First-principles data

## C₁₃H₁₅ClN₂O₄ (#2)
hybrid DFT (HSE06) results
calculated direct gap Eg^dir: 2.60 eV
calculated energy gap including spin-orbit interaction: 2.54 eV

## CsHgBr₂F (#11)
hybrid DFT (HSE06) results
calculated direct gap Eg^dir: 3.21 eV
calculated energy gap including spin-orbit interaction: 3.16 eV
calculated minimum direct band gap with spin-orbit coupling: 3.16 eV

## bismuth nickel scandium oxide (BiNi₂ScO₆) (#146)
hybrid DFT (HSE06) results
calculated direct gap Eg^dir: 2.43 eV
density: 6.83 g/cm3
formation energy with respect to competing phases: 75 meV/atom

## Li5GaO4 (Pbca)
hybrid DFT (HSE06) results
calculated direct gap Eg^dir: 5.69 eV
calculated energy gap including spin-orbit interaction: 5.68 eV

## calcium magnesium sulfide (CaMg₄S₅) (#160)
HSE06+D3 results
calculated direct gap Eg^dir: 4.32 eV
density: 2.78 g/cm3

## GaRuSbO₆ (#102)
hybrid DFT (HSE06) results
calculated direct gap Eg^dir: 2.44 eV

## RbCuAl(PO₄)₂ (#14)
r²SCAN+U results
calculated direct gap Eg^dir: 2.54 eV

## rubidium indium phosphide (Rb₂InP) (#38)
r²SCAN+rVV10 results
calculated direct gap Eg^dir: 0.47 eV

## cesium promethium terbium oxide (Cs₂PmTbO₄) (#10)
DFT (r2SCAN) results
remark: 4f levels left out
calculated direct gap Eg^dir: 3.00 eV

## barium strontium iodide (BaSr₂I₆) (#12)
hybrid DFT (HSE06) results
calculated direct gap Eg^dir: 4.54 eV
calculated energy gap including spin-orbit interaction: 4.18 eV
calculated minimum direct band gap with spin-orbit coupling: 4.28 eV

## Bi₃Mg₂Sb₃O₁₄ (#166)
DFT (r2SCAN) results
calculated direct gap Eg^dir: 3.43 eV
calculated energy gap including spin-orbit interaction: 2.80 eV

## Ba2YInSe5 (Cmc21)
r²SCAN+rVV10 results
calculated direct gap Eg^dir: 1.58 eV
lab value: band gap = 2.31 eV (powder, diffuse reflectance)

## Hg2ZnTe3 (Cc)
r²SCAN+rVV10 results
calculated direct gap Eg^dir: 0.21 eV
calculated energy gap including spin-orbit interaction: 0.00 eV

## Ag₂CuPSe₄ (#1), non-spin-polarized
DFT (r2SCAN) results
calculated direct gap Eg^dir: 0.88 eV

## zinc tungsten oxide (ZnW₂O₆) (#9)
hybrid DFT (HSE06) results
calculated direct gap Eg^dir: 0.69 eV

## C₅H₁₂AlN (#14)
hybrid DFT (HSE06) results
calculated direct gap Eg^dir: 6.42 eV
calculated energy gap including spin-orbit interaction: 6.32 eV

## strontium cerium oxide (Sr₃Ce₄O₉) (#12)
hybrid DFT (HSE06) results
calculated direct gap Eg^dir: 2.17 eV

## LaPuH₂Cl₄ (#187)
hybrid DFT (HSE06) results
calculated direct gap Eg^dir: 3.44 eV

## barium bismuth selenide (Ba₃Bi₂Se₆) (#12)
hybrid DFT (HSE06) results
calculated direct gap Eg^dir: 1.28 eV
calculated energy gap including spin-orbit interaction: 0.87 eV

## HfSiO4 (I41/amd)
hybrid DFT (HSE06) results
calculated direct gap Eg^dir: 7.61 eV
calculated energy gap including spin-orbit interaction: 7.24 eV
density: 6.94 g/cm3
formation energy with respect to competing phases: -22 meV/atom
lab value: density = 7 g/cm³ (tetragonal, 298 K); HfSiO4 (amorphous): band gap = 6.0 eV

## beta-BaHf(PO₄)₂
DFT (r2SCAN) results
calculated direct gap Eg^dir: 5.22 eV
calculated energy gap including spin-orbit interaction: 5.09 eV

## KIn(SH)₄ (#82)
hybrid DFT (HSE06) results
calculated direct gap Eg^dir: 4.07 eV
calculated energy gap including spin-orbit interaction: 4.07 eV

## Er₂SeS₂ (#71)
HSE06+D3 results
remark: 4f levels left out
calculated direct gap Eg^dir: 3.07 eV
calculated energy gap including spin-orbit interaction: 2.47 eV

## KTcBrCl₆ (#5)
hybrid DFT (HSE06) results
calculated direct gap Eg^dir: 2.89 eV

## C₆H₁₆Cl₂P₂Sn (#2)
hybrid DFT (HSE06) results
calculated direct gap Eg^dir: 4.32 eV
calculated energy gap including spin-orbit interaction: 4.24 eV
calculated minimum direct band gap with spin-orbit coupling: 4.29 eV

## potassium neodymium promethium telluride (K₃NdPm₂Te₆) (#12)
r²SCAN+rVV10 results
remark: 4f levels left out
calculated direct gap Eg^dir: 2.05 eV
calculated energy gap including spin-orbit interaction: 1.21 eV
calculated minimum direct band gap with spin-orbit coupling: 1.93 eV

## actinium nickel rhodium oxide (Ac₂NiRhO₆) (#14)
hybrid DFT (HSE06) results
calculated direct gap Eg^dir: 1.67 eV

## sodium indium sulfide (Na₂In₂S₃) (#12)
hybrid DFT (HSE06) results
calculated direct gap Eg^dir: 2.31 eV
calculated energy gap including spin-orbit interaction: 2.31 eV

## La₂MgTiO₆ (lanthanum magnesium titanate) (#14)
hybrid DFT (HSE06) results
calculated direct gap Eg^dir: 5.01 eV
calculated energy gap including spin-orbit interaction: 4.99 eV
density: 6.10 g/cm3
formation energy with respect to competing phases: -7 meV/atom

## CaMgSi2P4 (I-4)
hybrid DFT (HSE06) results
calculated direct gap Eg^dir: 2.01 eV
calculated energy gap including spin-orbit interaction: 1.94 eV

## iron germanide (Fe₂Ge₃) (#116)
BEEF-vdW results
calculated direct gap Eg^dir: 0.32 eV

## C (carbon) (#227)
r²SCANh results
calculated direct gap Eg^dir: 6.69 eV
lab value: smallest direct gap = 7.3 eV (diamond, 298 K)